According to DFT-r2SCAN, CaHf2Pd9 (P4/mmm) has an elastic tensor component C11 of 230 GPa, an elastic tensor component C12 of 123 GPa, an elastic tensor component C13 of 116 GPa, an elastic tensor component C33 of 221 GPa, an elastic tensor component C44 of 82.5 GPa and an elastic tensor component C66 of 94.0 GPa.
At the DFT-r2SCAN level, InGaBi2 (P3m1) shows an electronic density of states near the Fermi level (within about 0.2 eV) of 0.060 states/eV per atom.
At the DFT-r2SCAN level, Mg2NbIr2 (Cmmm) shows an imaginary part of the interband dielectric function at 0.5 eV of 32, an imaginary part of the interband dielectric function at 0.75 eV of 26, an imaginary part of the interband dielectric function at 1 eV of 22, an imaginary part of the interband dielectric function at 1.25 eV of 26, an imaginary part of the interband dielectric function at 1.5 eV of 22 and an imaginary part of the interband dielectric function at 2 eV of 25.
According to DFT-PBEsol, NiSc (Cmcm) has a ΔH_f of -0.48 eV/atom. In experiments on NiSc (Pm-3m), the formation enthalpy is -89.4 kJ/mol (powder, direct synthesis calorimetry).
According to G0W0 with spin-orbit coupling, Ag2GaBS4 (I-4) has a calculated band gap of 2.87 eV.
At the HSE06+BSE level, BaHOI (P63mc) shows an index of refraction n at a wavelength of 589 nm accounting for electron-hole attraction of 2.019.
At the an estimate of Ce³⁺'s light (PBEsol ΔSCF and a learned potential's force constants) level, Gd3Al5O12 (Ia-3d) shows an estimated Stokes shift for trivalent cerium of 0.23 eV and an estimated FWHM of each of the two Ce³⁺ emission bands at 300 K of 208 meV.
According to SCAN+rVV10, CrZn (P4/nmm) has a calculated band gap of 0.00 eV.
According to r2SCAN+rVV10, fcc Pd(111)/orthorhombic MoP2(010) has a W_sep of 3.07 J m⁻², a shortest distance across the interface of 2.17 Å and a Φ(Pd) − Φ(MoP2) of 0.471 eV.
According to CAM-B3LYP, a barium-for-rubidium substitution in CsRbOsO4 (I-4) (1 of 4 replaced) has a calculated max. energy gap near E_F of 3.413 eV, a calculated highest occupied to lowest unoccupied eigenvalue gap of 1.607 eV, a net spin magnetization integrated over the cell of 1 μ_B and a highest spin magnetic moment among all atomic sites of 0.120 μ_B.
According to PBEsol+DMFT, a cobalt-for-manganese substitution (next to 4 Mn and 4 Si) in Mn3Si (trimanganese silicide) (Fm-3m) (1 of 24 replaced) has a highest long-lived on-site d-electron moment in the paramagnetic (PM) phase of 2.249 μ_B and a largest instantaneous d-shell magnetic moment of 2.716 μ_B.
At the r2SCAN+U+rVV10 level, Mn2F7 (C2/c) shows a calculated band gap of 0.26 eV.
At the r2SCAN+U level, BaCaCo2Fe2O7 (P1) shows a separation of the two highest valence bands in the VBM spin channel of 0.02 eV.
According to r2SCAN+rVV10 with HSE06 band edges, a nitrogen-for-oxygen substitution in smirnite (Bi2O2(TeO3)) (Wyckoff position 8d at (0.43, 0.14, 0.21), chemical potential limit that minimizes the defect formation energy) has a defect formation enthalpy with the Fermi energy at midgap of 3.08 eV.
According to r2SCAN+rVV10, Y6RhBi2 (P-62m) (remark: metallic, and in good metals electrons carry most of the heat) has a B/G of 1.89, a longitudinal sound velocity of 3.99 km/s, a v_t of 2.22 km/s, a Debye sound velocity v_D of 2.48 km/s, a Debye temperature of 243 K and a κ_ph,min of 0.51 W m-1 K-1.
At the r2SCAN+U level, YCrWO6 (Pna21) (at 600 K) shows a κ_L along a in a single 100 nm grain of 2.6 W m-1 K-1, a κ_L ∥ b (within one 100 nm grain) of 3.0 W m-1 K-1 and a c-axis lattice thermal conductivity of a single 100 nm grain of 3.9 W m-1 K-1.